Calculated properties

r2SCAN gives Cd2Hg2SSe2Te [Amm2] a theoretical band gap of 0.00 eV.
r2SCAN gives C15 GdRh2 a magnetisation of 1.54 T and a spin polarisation at Fermi level of 5 %. In the lab, GdRh2 (Fd-3m) shows a net moment of 2.33 μB/atom (roughly, by magnetic measurements).
PET-MAD-S 1.6 (machine-learned potential) gives Ni3AgAu2In6 [R-3] (+4.5% (0001) biaxial strain, out-of-plane dimension fixed) a lowest optical phonon at the zone centre (negative if imaginary) of 47.67 cm⁻¹.
r²SCAN+rVV10 predicts that CaAl2Br8 [C2/m] has a mean Bader basin volume (Ca) of 13.9 Å³, a mean Bader basin volume (Al) of 5.3 Å³ and a mean Bader basin volume (Br) of 41.5 Å³.
r²SCAN+rVV10 gives CsPbBr3(100) [Pm-3m] on a BaZrO3(100) [Pm-3m] substrate a work of separation of 1.08 J/m², a shortest distance across of 2.77 Å and an interface dipole of 1.30 eV.
r2SCAN predicts that the (001) face of L10 PtZn [P4/mmm] has a work function of 4.14 eV.
r²SCAN+SOC gives Y2Pt3Si [R-3m] (constrained to the Y2Rh3Si lattice) a density of states within about 0.2 eV of the Fermi level of 0.407 states/eV per atom.
r²SCAN+U+rVV10 shifted to the HSE06 gap gives Li2Fe2Cl7 [C2/m] a refractive index at 589 nm (perpendicular to the ab plane) of 0.53, a refractive index at 589 nm (along a) of 1.71 and a refractive index at 589 nm (along b) of 1.77.
r2SCAN gives InGaSiF6 [P3m1] a mean phonon frequency (In) of 47 cm-1, a mean phonon frequency (Ga) of 72 cm-1, a mean phonon frequency (Si) of 542 cm-1 and a mean phonon frequency (F) of 318 cm-1.
r²SCAN with HSE06 band edges gives a Mn atom occupying a Hf lattice site in Hf2N2S [Immm] (remark: further charges may be stable) a zero phonon line (hole capture at charge -2) of 1.98 eV.
the study of a defect (r²SCAN, against HSE06's band edges) gives a Zr atom occupying an Y lattice site in Y3BiO6 [R-3] a defect's formation energy in mid-gap, under the growth that favours it of 1.28 eV.
r2SCAN predicts that the (100) face of LaRu2SiAs [I4mm] (slab thickness = 12.6 Å) has a mean distance to the nearest neighbour of 2.503 Å, a distance between the film's outermost nuclei of 10.85 Å and a shortest distance between two atoms of 2.276 Å.
r²SCAN+rVV10 gives 3R-Ta2CS2 [R-3m] an energy of formation of -1.08 eV per atom.
rev-vdW-DF2 gives Janus SnSSe [P3m1] (+3% uniaxial strain along [11-20]) a volume of 25.0 Å³ per atom.
r²SCAN+U predicts that Mn3Cr3O8 [C2/m] has a mean on site force constant (Mn) of 218 N/m, a mean on site force constant (Cr) of 356 N/m and a mean on site force constant (O) of 218 N/m.
r2SCAN gives perovskite KZnF3 a net moment of 0.00 μB per atom.
HSE06 gives a statistically disordered mixed crystal of (BaxSr1−x)2ZnWO6 (x = 0.25) [Fm-3m] (remark: The cell didn't keep the structure that is given, since the atoms of one kind of site moved 0.25 Å together, so its values are those of a distorted form) a theoretical band gap with spin-orbit coupling of 4.57 eV and a theoretical least direct gap of 4.67 eV.
r²SCAN+rVV10 gives MgIrBi [F-43m] a shear modulus of 32 GPa and a Young's modulus of 86 GPa.
r2SCAN predicts that CsBaNpO4 [I4mm] has a net moment of 0.29 μB per atom.
PBEsol predicts that LaY2In [Pmm2] has a density of states within about 0.2 eV of the Fermi level of 1.404 states/eV per atom, a mean Fermi velocity of 2.369 10⁵ m/s, a shear modulus (Hill average) of 22.49 GPa, a Young's modulus (Hill average) of 57.73 GPa, a Drude plasma energy (mean over directions) of 3.285 eV and a resistivity times mean free path, ρλ (mean over directions) of 14.30 10⁻¹⁶ Ω m².
r²SCAN+rVV10 predicts that amorphous 28.2Al2O3–47.4HfO2–24.4MgO (mol%) (remark: a learned potential made the glass) has a density of 6.012 g/cm³, a Young's modulus of 149.738 GPa, a mean coordination of the cations of 5.303, a mean bond length of 1.981 Å and a formation energy of -3.382 eV/atom.
r2SCAN predicts that Ca2CoSn8 [P4/mmm] has a mean Bader basin volume (Ca) of 14.1 Å³, a mean Bader basin volume (Co) of 15.2 Å³ and a mean Bader basin volume (Sn) of 28.3 Å³.
r²SCAN+rVV10 shifted to the HSE06 gap gives KTlSiSe3 [C2/m] a refractive index at 589 nm (at 19° from a) of 2.51, a refractive index at 589 nm (along b) of 2.54 and a refractive index at 589 nm (at 52° from c) of 2.75.
r2SCAN gives La3Ir2PdSn3 [P-62m] a unscreened plasma energy of free electrons of 2.95 eV, a least unscreened plasma energy over polarisations of 2.35 eV, a lowest plasmon of 13.67 eV, a sunlight absorbed by an opaque piece of 47 %, a daylight through a 10 nm film of 24 % and a width of hyperbolic range of 0.00 eV.
r²SCAN+U predicts that Na2CaCuF6 [P21/c] has a quadrupole coupling size (Ca) of 2.16 MHz, a highest NQR line (Ca) of 0.426 MHz, a field gradient Vzz (Cu) of -25.5 ×10²¹ V/m², a field gradient's asymmetry (Cu) of 0.03, a quadrupole coupling size (Cu) of 136 MHz and a highest NQR line (Cu) of 67.8 MHz.
r²SCAN+rVV10 with HSE06 band edges predicts that MgTiO3(0001) [R-3] contacted by Ti(0001) [P63/mmc] (remark: this method failed a lab check: a barrier's change between two metals on one substrate) has an electron barrier of 0.555 eV and a hole barrier of 4.71 eV.
r²SCAN+rVV10 predicts that MgI2 on GaS has a binding energy of 10.3 meV/Å², a spacing of 3.66 Å and an interface dipole of -0.0353 eV.
PBEsol gives La2Nb3O9 [Imma] (wavelength: 633, thickness: 10) a least plasma energy over polarisations of 1.82 eV, a ratio of the second-greatest to the greatest of the three principal plasma energies of 0.97, a width of the clear window above the lowest plasmon of 1.80 eV, a reflectance at 633 nm of 33 %, a plasmonic quality −ε1/ε2 at 633 nm of 0.42 and a lightness L* of 45.
r2SCAN predicts that CoNiPt [Imm2] has a theoretical band gap with spin-orbit coupling of 0.00 eV.
r2SCAN gives BiAlO3 [R3m] a hole Frohlich coupling of 2.94, a hole polaron binding of 191 meV, a hole polaron mass of 2.8 m_e and a mean longitudinal polar phonon of 62 meV.
r²SCAN + spin-orbit coupling gives 2H-GaSb (remark: The undoped crystal's own electrons and holes change the coefficient by 10 μV/K or more up to 10¹⁹ per cm³ at 600 K and up to 10¹⁹ at 900 K, and the second set's often at heavier doping and lower temperature too. Those values, of which some even have their sign reversed, hang on the gap, and on giving electrons and holes the same relaxation time. r2SCAN usually makes a gap too narrow. HSE06 gives these bands a gap of 0.50 eV) a undoped conductivity over relaxation time (a, 300 K) of 0.016 ×10¹⁸ per Ω m s, a undoped conductivity over relaxation time (a, 600 K) of 0.39 ×10¹⁸ per Ω m s, a undoped conductivity over relaxation time (a, 900 K) of 1.5 ×10¹⁸ per Ω m s, a undoped conductivity over relaxation time (c, 300 K) of 0.0027 ×10¹⁸ per Ω m s, a undoped conductivity over relaxation time (c, 600 K) of 0.097 ×10¹⁸ per Ω m s and a undoped conductivity over relaxation time (c, 900 K) of 0.61 ×10¹⁸ per Ω m s.
QSGW gives Bi3O4Cl [C2/c] (geometry optimized with r2SCAN) a theoretical band gap of 5.03 eV. Experimentally, Bi3O4Cl (C2/c) has a band gap of 3.16 eV (powder, optical absorption edge).